With SOGGA, we obtain for Ba3GeO (Pm-3m) a volume of 29.5 Å³ per atom.
Calculations on a Co interstitial in monoclinic ZrO2 with r²SCAN with HSE06 band edges yield a transition level above valence band (+4/+3) of 0.30 eV, a transition level below conduction band (+4/+3) of 4.91 eV, a transition level above valence band (+3/+2) of 1.36 eV, a transition level below conduction band (+3/+2) of 3.84 eV, a transition level above valence band (+2/+1) of 3.06 eV and a transition level below conduction band (+2/+1) of 2.15 eV.
Calculations on GaGeS (R-3m) with HSE06 with spin–orbit coupling yield a undoped Seebeck coefficient (a, 600 K) of -12 μV/K, a undoped Seebeck coefficient (a, 900 K) of -22 μV/K, a undoped Seebeck coefficient (c, 600 K) of -675 μV/K and a undoped Seebeck coefficient (c, 900 K) of -490 μV/K.
With DFT-r2SCAN, we obtain for Sc2WRu3 (Cmmm) a field gradient Vzz (Sc) of -0.59 ×10²¹ V/m², a field gradient's asymmetry (Sc) of 0.03, a quadrupole coupling size (Sc) of 3.13 MHz, a highest NQR line (Sc) of 0.672 MHz, a field gradient Vzz (W) of 5.02 ×10²¹ V/m² and a field gradient's asymmetry (W) of 0.62.
With DFT-r2SCAN, we obtain for Hf2Ag (I4/mmm) a mean on site force constant (Hf) of 166 N/m and a mean on site force constant (Ag) of 59 N/m.
With DFT-r2SCAN, we obtain for AuSbO3 (C2/m) a bulk over shear modulus of 2.80, a longitudinal sound speed of 3.81 km/s, a transverse sound speed of 1.87 km/s, a mean sound speed of 2.10 km/s, a Debye temperature of 251 K and a minimum lattice thermal conductivity of 0.68 W/(m K).
With DFT-r2SCAN, we obtain for La2IrPtIn4 (Amm2) an absorption of a small sphere in water (400 to 700 nm) of 14 μm²/μm³ and an absorption of a small sphere in water (700 to 1350 nm) of 5.5 μm²/μm³.
Calculations on Mg4Nb2Pd3Au3 (I4/mmm) with DFT-r2SCAN yield an energy of formation of -0.48 eV per atom.
With r²SCAN+rVV10, we obtain for CdIn2Se4 (I-42m) (at a temperature of 600 K) a frequency below which heat is carried (50%) of 33 cm-1 and a frequency below which heat is carried (90%) of 66 cm-1.
Calculations on ZnHf4N3 (P63/mmc) with DFT-r2SCAN yield a mean Bader charge (Zn) of -1.08 e, a mean Bader charge (Hf) of 1.78 e and a mean Bader charge (N) of -2.01 e.
With DFT-r2SCAN, we obtain for tetragonal Fe2B a shear modulus of 138 GPa.
With DFT-HSE06, we obtain for Mg on Al's site next to a vacancy of Al in rhombohedral LaAlO3 (R-3c) (remark: the host may rearrange around Mg_Al–v_Al(0); the host may rearrange around v_Al(+1); a level of Mg_Al–v_Al may be missing) a binding energy (positive if they attract) (Mg_Al(-1) + v_Al(+1) → Mg_Al–v_Al(0)) of 1.14 eV.
Measurements on CrOCl (Pmmn) find a bulk modulus of 29 GPa (orthorhombic FeOCl-type layered ambient phase, single crystal, single-crystal x-ray diffraction in diamond anvil cell). With optB86b-vdW, we obtain for CrOCl (Pmmn) a bulk modulus of 44 GPa.
With DFT-r2SCAN, we obtain for Nb2Fe3Co (R-3m) (remark: metallic, and in good metals electrons carry most of the heat) a bulk over shear modulus of 1.95, a longitudinal sound speed of 5.97 km/s, a transverse sound speed of 3.30 km/s, a mean sound speed of 3.67 km/s, a Debye temperature of 458 K and a minimum lattice thermal conductivity of 1.2 W/(m K).
Calculations on AsAt3 (R-3) with rev-vdW-DF2 yield a lattice constant a of 7.315 Å, a lattice constant c of 20.41 Å, a density of 7.424 g/cm³ and a mean distance to the nearest neighbour of 2.931 Å.
Calculations on YNi2In2 (P4/nmm) with DFT-r2SCAN yield an absorption of a small sphere in water (400 to 700 nm) of 24 μm²/μm³ and an absorption of a small sphere in water (700 to 1350 nm) of 6.4 μm²/μm³.
Calculations on CsNbCl6 (C2/c) with r²SCAN+rVV10 yield a volume of 28.1 Å³ per atom.
Calculations on Hf3TiCN3 (Pm-3m) with DFT-PBEsol yield a density of states within about 0.2 eV of the Fermi level of 0.353 states/eV per atom, a shear modulus (Hill average) of 187.8 GPa, a Young's modulus (Hill average) of 460.5 GPa, an elastic constant C11 of 595.6 GPa, an elastic constant C12 of 122.6 GPa and an elastic constant C44 of 160.8 GPa.
With r²SCAN with HSE06 band edges, we obtain for the Ti vacancy in tetragonal BaTiO3 (growth conditions giving the lowest defect formation energy) (remark: By its imaginary polar vibration the perfect crystal would distort at 0 K, and these numbers are for the undistorted form) a formation energy with Fermi level at valence band top (charge +4) of 1.53 eV, a formation energy with Fermi level at valence band top (charge +3) of 2.35 eV, a formation energy with Fermi level at valence band top (charge +1) of 3.65 eV, a formation energy with Fermi level at valence band top (charge 0) of 4.67 eV, a formation energy with Fermi level at valence band top (charge -1) of 5.78 eV and a formation energy with Fermi level at valence band top (charge -4) of 8.33 eV.
With DFT-r2SCAN, we obtain for MgTiRhPd (F-43m) a states at the Fermi level per eV per atom of its element (Ti 3d) of 1.14, a states at the Fermi level per eV per atom of its element (Rh 4d) of 0.52 and a states at the Fermi level per eV per atom of its element (Pd 4d) of 0.40.
With r²SCAN with HSE06 band edges, we obtain for a Ru dopant on a Si site in 3C-SiC (F-43m) a zero phonon line (electron capture at charge +1) of 1.19 eV, a relaxation energy (electron capture at charge +1) of 0.24 eV, a mean phonon energy (electron capture at charge +1) of 86 meV, a lower bound on the Huang Rhys factor (electron capture at charge +1) of 2.8, a classical barrier to nonradiative capture (electron capture at charge +1) of 0.96 eV and an emission peak if radiative (electron capture at charge +1) of 0.96 eV.
With r²SCAN+rVV10, we obtain for the neutral Eu vacancy in TlEuS2 (R-3m) (Eu-rich conditions) a defect formation energy of 6.94 eV.
Calculations on TaCoNi2 (I-4m2) with DFT-PBEsol (remark: without LO-TO splitting) yield a top optical phonon of 243 cm⁻¹.
Calculations on ordered Cs0.5Li0.5BeI1.5Br1.5 (P1) with GW (G₀W₀@r²SCAN) yield a calculated band gap of 6.55 eV.